Calculated properties

When the Li_Ca defect in garnet-type Ca3Zn3Te2O12 is calculated with r²SCAN with HSE06 band edges (remark: further charges may be stable), the zero-phonon line energy E_ZPL for capture of an electron by the defect with charge 0 is 2.97 eV, the reorganization energy for electron capture by the q = 0 defect is 1.10 eV, the average phonon energy ⟨ħω⟩ for electron trapping at a defect of charge 0 is 55 meV, the lower limit on the Huang–Rhys factor for electron capture by a center of charge 0 is 20.1, the classical CC-diagram barrier to nonradiative electron trapping by a defect of charge 0 is 0.80 eV and the Eem (radiative e⁻ capture, initial charge 0) is 1.87 eV.
When BaMgSiS4 [P21/m] is calculated with r2SCAN meta-GGA, the maximum polar-mode LO frequency ωLO is 614 cm⁻¹.
We ran r2SCAN meta-GGA on low quartz (silica) and found that its C11 is 85.8 GPa, its C12 is 8.4 GPa, its C13 is 12.0 GPa, its C33 is 106 GPa, its C44 is 58.9 GPa and its C14 is 18.3 GPa. When SiO2 (P3221) is measured, the C11 is 86 GPa (quartz, single crystal), the C12 is 7 GPa (α quartz, single crystal, constant electric field), the C13 is 11.66 GPa (α-quartz, single crystal, 298 K, isothermal, constant electric field), the C33 is 107.2 GPa (alpha quartz, single crystal) and the C44 is 57 GPa (trigonal, single crystal).
When Rh(111) on Al2O3(11−20) (corundum type) is calculated with r²SCAN+rVV10 with HSE06 band edges, the n-SBH is 4.01 eV.
We ran MACE-MPA-0 (machine-learned potential) on Sn4CSi3 [#38] and found that its volume is 25 Å³ per atom.
We ran r2SCAN meta-GGA on Cs4AuHCl2 [#10] (under uniaxial strain of +1% in the [010] direction) and found that its lowest Γ-point phonon frequency excluding acoustic modes (imaginary reported as negative) is 22.60 cm⁻¹.
We ran r²SCAN+rVV10 on the Cu_i defect in Li10PbHg5Sn4Te20 [#82] (remark: with one Li atom pushed out of its site, may include the filling of a band) and found that its binding energy of an extra copper atom to the host lattice is -0.20 eV.
We ran HSE06 hybrid DFT on the C_As–Si_Ga center in gallium arsenide and found that its association energy for Fermi energy at the valence band edge (energy cost of separating the pair) is 0.46 eV, its association energy for Fermi energy at mid-gap (energy cost of separating the pair) is 0.46 eV, its association energy for Fermi energy at the conduction band edge (energy cost of separating the pair) is 0.46 eV and its association energy for neutral pair from neutral constituents (energy cost of separating the pair) is 1.81 eV.
When Nb5In [#123] is calculated with r²SCAN+SOC, the volume is 19 Å³ per atom.
When Ag4Au2InSn [#156] (m/n superlattice, m = 1, n = 1) is calculated with TPSS, the N(E) within ~0.4 eV of EF is 0.290 states/eV per atom.
When ScCu4Au [F-43m] is calculated with r2SCAN meta-GGA, the reflectance at 450 nm is 55 %, the reflectance at 550 nm is 54 %, the reflectance at 633 nm is 57 % and the reflectance at 650 nm is 57 %.
When Pt4In3Ge4 [#166] is calculated with DFT-LDA, the bulk modulus B0 is 131 GPa.
We ran r2SCAN meta-GGA on DyMn4Al8 [#139] and found that its bulk modulus B0 is 97 GPa.
When Ag2Ni2SbO6 [#12] is calculated with r²SCAN+U, the volume is 13 Å³ per atom.
We ran HSE06 hybrid DFT on RhAl15Bi8As8 [C2] and found that its theoretical band gap Eg is 0.5 eV.
When the Ba_Ag defect in BaAgAs [#194] (at the chemical potential limit most favorable to the defect) is calculated with r²SCAN+rVV10 with HSE06 band edges, the defect formation energy ΔHD,q (q = +1, EF = EV) is 1.75 eV and the defect formation energy ΔHD,q (q = 0, EF = EV) is 2.43 eV.
When Cu4Co8Sn3Si [#166] is calculated with r2SCAN meta-GGA, the net spin moment is 0.5 μB/atom.
When AgIn5S8 [#216] is calculated with r2SCAN meta-GGA (remark: signs depend on the cell's orientation), the piezoelectric charge constant (d14) is -4.0 pC/N.
We ran r2SCAN meta-GGA on BaAu2Ga5 [#71] and found that its interband contribution to ε2 at 0.5 eV is 66, its interband contribution to ε2 at 0.75 eV is 60, its interband contribution to ε2 at 1 eV is 49, its interband contribution to ε2 at 1.25 eV is 37, its interband contribution to ε2 at 1.5 eV is 34 and its interband contribution to ε2 at 2 eV is 26.
When Y2AgAuS4 [#187] is calculated with r²SCAN and r²SCAN+rVV10 (remark: signs depend on the cell's orientation), the r22^ion is 0.06 pm/V.
When Ca3LaP3 [#198] is calculated with r2SCAN meta-GGA, the volume is 25 Å³ per atom.
When Hf2Ti4C3N [#5] is calculated with DFT (PBEsol), the N(E) within ~0.4 eV of EF is 0.481 states/eV per atom, the G_VRH is 140.5 GPa, the Hill Young's modulus EH is 339.0 GPa, the maximum phonon frequency at Γ (simulation cell) is 650.4 cm⁻¹, the energy of mixing ΔE_mix (reference states: HfTi2N2 and HfTi2C2, both in space group Immm) is -16.20 meV per atom and the Hill-averaged Poisson ratio is 0.207.
When NpF5 [I4/m] is calculated with r²SCAN+rVV10, the volume is 15 Å³ per atom.
We ran r2SCAN meta-GGA on LiZr2Ta3N6 [#193] and found that its net spin moment is 0.0 μB/atom.
We ran r2SCAN meta-GGA on yttrium niobate [#13] (at 2.5 GPa) and found that its longest O bond length in the first coordination shell is 1.956 Å and its relative volume change is -1.522 %.
We ran r2SCAN meta-GGA on Ba2Ga7Ge [P-4m2] and found that its average QTAIM charge of Ba is 1.23 e, its average QTAIM charge of Ga is -0.27 e and its average QTAIM charge of Ge is -0.54 e.
We ran r2SCAN meta-GGA on strontium magnesium fluoride [#88] and found that its volume is 14 Å³ per atom. In the lab, SrMgF4 (P21) shows a volume of 13.31 Å³/atom (298 K, diffraction).
We ran r2SCAN meta-GGA on HfTi2Ni2Pd2As4 [#6] and found that its total DOS at the Fermi energy calculated with SOC is 0.20 per eV per atom.
When Na2CaMnAl2(PO4)2(OH)2F4 [#2] is calculated with HSE06 hybrid DFT, the theoretical lowest direct bandgap is 6.09 eV.
We ran DD-RSH-CAM on the Ho_Ca defect in CaPdP2O7 [#74] (remark: 4f levels left out) and found that its E(+/0) - E_VBM is 3.55 eV and its donor ionization energy (+/0) is 1.49 eV.
When Ca2Zr7O16 [#148] is calculated with r2SCAN meta-GGA, the valence-band hole effective mass within the ab plane is 2.6 m0.
When the neutral V_Zr defect (next to 12 Zr) in YZr11 [#191] (Zr-rich limit, 36-atom supercell) is calculated with r²SCAN+SOC (remark: doubtful: it includes the strain energy of another functional's geometry), the defect formation enthalpy ΔHf is 1.2 eV.